Atomic electron affinity
- arsenic: 78 kJ/mol
- selenium: 195 kJ/mol
- bromine: 325 kJ/mol
- krypton: no stable anion
- rubidium: 47 kJ/mol
- strontium: 5.0 kJ/mol